Calculated properties

NaCl-type silver monofluoride, geometry: r2SCAN by HSE06 -> theoretical bandgap energy 1.36 eV [experiment: band gap = 2.8 eV (rocksalt, indirect)]
Zr$_{7}$Sc (Immm, #71) by r2SCAN -> theoretical bandgap energy 0.00 eV
SnAl$_{2}$GeSb$_{2}$Te$_{8}$ (Pm, #6), using the Sc$_{2}$SnGeSb$_{2}$Te$_{8}$ cell parameters by HSE06 -> theoretical bandgap energy 0.30 eV
CuCo$_{3}$Zr$_{8}$ (C222, #21) by vdW-DF2 -> theoretical bandgap energy 0.00 eV
C$_{10}$H$_{18}$Cl$_{4}$CoN$_{2}$O$_{2}$ (P$\bar{1}$, #2) by HSE06 -> theoretical bandgap energy 4.58 eV
Al$_{2}$Be$_{3}$ZnAg$_{2}$Te$_{8}$ (P$\bar{4}$, #81) by HSE06 -> theoretical bandgap energy 2.20 eV
C14H8S6 (P21/c), at 4 GPa by HSE06+D3(BJ) (remark: doubtful: the cell isn't fully relaxed) -> theoretical bandgap energy 1.35 eV
PdBi$_{2}$GeSb$_{2}$O$_{12}$ (P312, #149) by HSE06 -> theoretical bandgap energy 2.48 eV
NiVSc$_{2}$O$_{6}$ (P2$_{1}$/c, #14) by PBEsol+DMFT -> theoretical bandgap energy 0.60 eV
Zn$_{3}$PdBa$_{4}$ (Pmm2, #25) by r2SCAN -> theoretical bandgap energy 0.00 eV
β-tellurium(VI) oxide, at p = 6 GPa by HSE06 -> theoretical bandgap energy 3.23 eV [experiment: TeO3 (VF3-type rhombohedral (phase I, beta-TeO3), R-3c) at ambient pressure: band gap = 3.25 eV (powder)]
ordered NbAl$_{0.5}$Ga$_{0.5}$ (I$\bar{4}$m2, #119), 1:1 superlattice by r2SCAN -> theoretical bandgap energy 0.00 eV
Sc2Pt2Zn (Immm) by r2SCAN -> theoretical bandgap energy 0.00 eV
Pd$_{2}$CoSi$_{6}$ (P$\bar{3}$m1, #164), using the CoNi$_{2}$Si$_{6}$ cell parameters by PBEsol -> theoretical bandgap energy 0.00 eV
Cu$_{2}$CaAsSb (P3m1, #156) by HSE06 -> theoretical bandgap energy 0.00 eV
Ag$_{2}$CaO$_{4}$ (I4$_{1}$/a, #88) by HSE06 -> theoretical bandgap energy 2.48 eV